DFT results

With r2SCAN, we obtain for monoclinic NiSiAsP$_2$ in Cm a stiffness coefficient c$_{44}$ of 50.7 GPa, a stiffness coefficient c$_{55}$ of 81.3 GPa, a stiffness coefficient c$_{66}$ of 43.1 GPa, a stiffness coefficient c$_{15}$ of 2.9 GPa, a stiffness coefficient c$_{25}$ of -11.6 GPa and a stiffness coefficient c$_{35}$ of 3.9 GPa. With r2SCAN, we obtain for parkerite-type Pd$_3$Bi$_2$Se$_2$ a stiffness coefficient c$_{44}$ of 5.1 GPa, a stiffness coefficient c$_{55}$ of 18.5 GPa, a stiffness coefficient c$_{66}$ of 16.7 GPa, a stiffness coefficient c$_{15}$ of -2.7 GPa, a stiffness coefficient c$_{25}$ of 0.2 GPa and a stiffness coefficient c$_{35}$ of -1.0 GPa. With r²SCAN+rVV10 and r²SCAN, we obtain for monoclinic InSnF$_3$ in Cm a stiffness coefficient c$_{46}$ of -8.0 GPa. With r²SCAN+U, we obtain for triclinic iron(II) ultraphosphate in P-1 a stiffness coefficient c$_{24}$ of 1.8 GPa, a stiffness coefficient c$_{25}$ of 3.4 GPa, a stiffness coefficient c$_{26}$ of -1.8 GPa, a stiffness coefficient c$_{34}$ of 7.8 GPa, a stiffness coefficient c$_{35}$ of 7.4 GPa and a stiffness coefficient c$_{36}$ of 0.3 GPa. Calculations on monoclinic HfZr$_6$Rh$_2$ in C2/m with r2SCAN yield a stiffness coefficient c$_{46}$ of -6.6 GPa. Calculations on PdAuSn4 in P4/mmm with r2SCAN yield a stiffness coefficient c$_{11}$ of 93.5 GPa, a stiffness coefficient c$_{12}$ of 78.6 GPa, a stiffness coefficient c$_{13}$ of 66.8 GPa, a stiffness coefficient c$_{33}$ of 107 GPa, a stiffness coefficient c$_{44}$ of 7.5 GPa and a stiffness coefficient c$_{66}$ of 20.1 GPa. Calculations on orthorhombic Sc$_6$NiGa$_5$ in Cmmm with r2SCAN yield a stiffness coefficient c$_{11}$ of 170 GPa, a stiffness coefficient c$_{12}$ of 22.0 GPa, a stiffness coefficient c$_{13}$ of 76.2 GPa, a stiffness coefficient c$_{22}$ of 169 GPa, a stiffness coefficient c$_{23}$ of 72.9 GPa and a stiffness coefficient c$_{33}$ of 115 GPa. With r²SCAN+U, we obtain for triclinic Fe$_2$V$_3$Sb(PO$_4$)$_6$ in P1 a stiffness coefficient c$_{11}$ of 223 GPa, a stiffness coefficient c$_{12}$ of 108 GPa, a stiffness coefficient c$_{13}$ of 97.1 GPa, a stiffness coefficient c$_{22}$ of 237 GPa, a stiffness coefficient c$_{23}$ of 103 GPa and a stiffness coefficient c$_{33}$ of 214 GPa. With r2SCAN, we obtain for monoclinic Au$_4$In in C2/m a stiffness coefficient c$_{46}$ of -0.1 GPa. With r2SCAN, we obtain for KLiSi2O5 in P21 a stiffness coefficient c$_{44}$ of 50.5 GPa, a stiffness coefficient c$_{55}$ of 22.5 GPa, a stiffness coefficient c$_{66}$ of 37.3 GPa, a stiffness coefficient c$_{15}$ of 8.8 GPa, a stiffness coefficient c$_{25}$ of -2.2 GPa and a stiffness coefficient c$_{35}$ of 1.3 GPa. With r²SCAN+rVV10, we obtain for K4PdP2S8 in P-1 a stiffness coefficient c$_{11}$ of 38.7 GPa, a stiffness coefficient c$_{12}$ of 9.7 GPa, a stiffness coefficient c$_{13}$ of 8.4 GPa, a stiffness coefficient c$_{22}$ of 34.9 GPa, a stiffness coefficient c$_{23}$ of 15.6 GPa and a stiffness coefficient c$_{33}$ of 42.6 GPa. Calculations on MnAl2O4 spinel in Fd-3m with r²SCAN+U yield a stiffness coefficient c$_{11}$ of 273 GPa, a stiffness coefficient c$_{12}$ of 162 GPa and a stiffness coefficient c$_{44}$ of 112 GPa. In the lab, it shows a C11 of 271.3 GPa (single crystal, Brillouin scattering), a C12 of 164.8 GPa (single crystal, Brillouin scattering) and a C44 of 124.9 GPa (single crystal, Brillouin scattering). With r2SCAN, we obtain for triclinic DyCuW$_2$O$_8$ in P-1 a stiffness coefficient c$_{11}$ of 175 GPa, a stiffness coefficient c$_{12}$ of 97.9 GPa, a stiffness coefficient c$_{13}$ of 53.8 GPa, a stiffness coefficient c$_{22}$ of 247 GPa, a stiffness coefficient c$_{23}$ of 84.2 GPa and a stiffness coefficient c$_{33}$ of 115 GPa. Calculations on trigonal CsHgBr$_3$ in P3$_1$21 with r²SCAN+rVV10 yield a stiffness coefficient c$_{11}$ of 22.2 GPa, a stiffness coefficient c$_{12}$ of 10.0 GPa, a stiffness coefficient c$_{13}$ of 11.2 GPa, a stiffness coefficient c$_{33}$ of 31.9 GPa, a stiffness coefficient c$_{44}$ of 2.8 GPa and a stiffness coefficient c$_{14}$ of 2.0 GPa. With r2SCAN, we obtain for tantalum copper boride (Ta4CuB) in P4/mcc, tetragonal a stiffness coefficient c$_{11}$ of 355 GPa, a stiffness coefficient c$_{12}$ of 172 GPa, a stiffness coefficient c$_{13}$ of 157 GPa, a stiffness coefficient c$_{33}$ of 367 GPa, a stiffness coefficient c$_{44}$ of 132 GPa and a stiffness coefficient c$_{66}$ of 141 GPa. With r2SCAN, we obtain for monoclinic Ta$_6$NbW$_2$ in C2/m a stiffness coefficient c$_{44}$ of 62.6 GPa, a stiffness coefficient c$_{55}$ of 71.6 GPa, a stiffness coefficient c$_{66}$ of 68.8 GPa, a stiffness coefficient c$_{15}$ of 0.6 GPa, a stiffness coefficient c$_{25}$ of 2.4 GPa and a stiffness coefficient c$_{35}$ of -0.9 GPa.